Task: estimate the HSE06 result for PbFeO4 in P2/c.
Answer: calculated band gap 1.33 eV

Task: estimate the PBEsol result for Sr10N4SeS3 in P1.
Answer: calculated band gap 0.75 eV

Q: What does r²SCAN give for Ca2ScPt2 in C2/c?
A: The calculated band gap is 0.00 eV.

Task: estimate the HISS result for CdGeP2 chalcopyrite (r2SCAN-optimized structure).
Answer: calculated band gap 2.09 eV
Experiment gives CdGeP2 (I-42d) a band gap of 1.8 eV.

Q: What does HSE06 give for Zn7Mo6O24 in P-1?
A: The calculated band gap is 1.73 eV.

Task: estimate the HSE06 result for LuZnFeO4 in R3m.
Answer: calculated band gap 3.17 eV

Task: estimate the HSE06 result for InGa3PSb2As in Pmm2 (-1% uniaxial strain along [001]).
Answer: calculated band gap 0.51 eV

Q: What does HSE06 give for Sr3MgBr8 in C222?
A: The calculated band gap is 5.61 eV.

Q: What does rSCAN give for Fe2PtPdGe2 in P4mm?
A: The calculated band gap is 0.00 eV.

Task: estimate the HSE06 result for Ru2Cu2Zn3Cd in Fmmm.
Answer: calculated band gap 0.00 eV

Task: estimate the B3LYP result for anti-Ruddlesden–Popper Ca4As2O.
Answer: calculated band gap 2.42 eV

Q: What does r²SCAN+D3(BJ)-ATM+SOC give for BaCuBSe3 in C2/m (under an applied pressure of 2 GPa)?
A: The calculated band gap is 1.04 eV.

Q: What does HSE06 give for Ga4NP2As in P3m1 (P3m1 order with 10% unlike pairs)?
A: The calculated band gap is 0.00 eV.

Task: estimate the HSE06 result for AlTi4S8 in F-43m.
Answer: calculated band gap 0.77 eV

Task: estimate the PBEsol result for CaC2 in I4/mmm (under biaxial strain of +3% in the (001) plane).
Answer: calculated band gap 1.34 eV

Q: What does r²SCAN give for Mo2Cr4Al3C3 in C2/c?
A: The calculated band gap is 0.00 eV.

Task: estimate the HSE06 result for PdRh3Ni4As2P2 in Amm2.
Answer: calculated band gap 0.00 eV

Q: What does HSE06 give for ZnGaAlTe2Se2 in C2?
A: The calculated band gap is 2.26 eV.

Q: What does HISS give for a (001)-oriented slab of FeCoNi (thickness ≈ 11 Å, indices referred to the ordered cell, Mn substituted for the outermost Fe)?
A: The calculated band gap is 0.00 eV.

Task: estimate the PBEsol result for LiTiPtGa in P42/mmc.
Answer: calculated band gap 0.00 eV

Task: estimate the HSE06 result for K3Ba2PaO6 in C2/m.
Answer: calculated band gap 4.88 eV

Task: estimate the HSE06 result for CsCeHgS3 in Cmcm.
Answer: calculated band gap 2.87 eV

Task: estimate the HSE06 result for Tl4Sm3ErS8 in R-3m (remark: 4f levels left out).
Answer: calculated band gap 2.12 eV

Task: estimate the HSE06 result for permingeatite (Cu3SbSe4) (under biaxial strain of -1.5% in the (110) plane).
Answer: calculated band gap 0.00 eV
Experiment gives unstrained Cu3SbSe4 (I-42m) a band gap of 0.31 eV.

Task: estimate the HSEsol result for YAg16Ga8Al7Se32 in I-4.
Answer: calculated band gap 1.81 eV

Task: estimate the HSE06 result for K2MgMoO2(AsO4)2 in P1.
Answer: calculated band gap 3.94 eV

Q: What does HSE06 give for KSrBAs2O8 in Cc?
A: The calculated band gap is 6.03 eV.

Q: What does HSE06 give for SrPdAu2 in R-3m?
A: The calculated band gap is 0.00 eV.

Q: What does rMS-RPBEl give for Sc3GeTe2 in P-3m1?
A: The calculated band gap is 0.00 eV.

Q: What does HSE06 give for BaYbCu2P2 in P-3m1?
A: The calculated band gap is 0.00 eV.

Task: estimate the r²SCAN result for La2AgAu3In4 in P-4m2.
Answer: calculated band gap 0.00 eV

Task: estimate the WC result for Pb3Zn3S2Te4 in P4mm (on the lattice of Pb3Cd3S2Te4).
Answer: calculated band gap 0.00 eV